Simulation summary

- LiHF2 (lithium hydrogen difluoride) [R-3m]: DFT-r2SCAN (remark: doubtful: two programs disagree under PBEsol; without LO-TO splitting) highest Γ-point phonon frequency 1524 1/cm
- NiMnLi4Ge2S8 [Amm2]: PET-OMat-S (machine-learned potential) (remark: without LO-TO splitting) highest Γ-point phonon frequency 389 1/cm
- Cu3NaSe2 [P-3m1]: DFT-PBEsol (remark: without LO-TO splitting) highest Γ-point phonon frequency 347 1/cm
- rhombohedral molybdenum(IV) sulfide, uniaxially strained by -1.5% along [11-20]: BEEF-vdW (remark: without LO-TO splitting) highest Γ-point phonon frequency 456 1/cm; vs experiment: unstrained MoS2 (P63/mmc): highest zone-centre phonon 470 cm⁻¹ (300 K, infrared reflectivity)
- Ga5MgO8 [F-43m]: DFT-r2SCAN (remark: has imaginary modes; without LO-TO splitting) highest Γ-point phonon frequency 668 1/cm
- Cu2BeGeSe4 [I-42m]: DFT-PBEsol (remark: without LO-TO splitting) highest Γ-point phonon frequency 503 1/cm
- NiFe2 [Fd-3m]: PET-OMat-S (machine-learned potential) (remark: without LO-TO splitting) highest Γ-point phonon frequency 410 1/cm
- Zr5TiSn2 [I4/mmm], +4.5% shear strain between [001] and [110]: PET-OMat-S (machine-learned potential) (remark: without LO-TO splitting) highest Γ-point phonon frequency 201 1/cm
- ScPtCu [I4mm]: PET-OMat-S (machine-learned potential) (remark: without LO-TO splitting) highest Γ-point phonon frequency 243 1/cm
- ordered In0.4Ga0.4Al0.2As [Imm2], lattice parameters set to In2Ga2AlSb5 values: PET-OMAD-S (machine-learned potential) (remark: without LO-TO splitting) highest Γ-point phonon frequency 266 1/cm
- Sc4InAl3N8 [R3m]: PET-MAD-S 1.6 (machine-learned potential) (remark: without LO-TO splitting) highest Γ-point phonon frequency 730 1/cm
- GaSbO4 (gallium antimonate) [I41md]: DFT-r2SCAN (remark: without LO-TO splitting) highest Γ-point phonon frequency 800 1/cm
- rutile MnF2 [P42/mnm]: PBE+U (remark: without LO-TO splitting) highest Γ-point phonon frequency 443 1/cm; vs experiment: highest zone-centre phonon 476 cm⁻¹ (rutile, single crystal, 298 K, B2g, highest Raman-active mode; infrared modes not listed, Raman scattering)
- ordered Ba0.5Ca0.5I0.25Br1.75 [Cm]: r2SCAN+D3(BJ) (remark: without LO-TO splitting) highest Γ-point phonon frequency 205 1/cm
- In4PN2Sb [P-4m2]: HSE12 (remark: without LO-TO splitting) highest Γ-point phonon frequency 471 1/cm
- X1-erbium monosilicate: DFT-r2SCAN (remark: without LO-TO splitting) highest Γ-point phonon frequency 1048 1/cm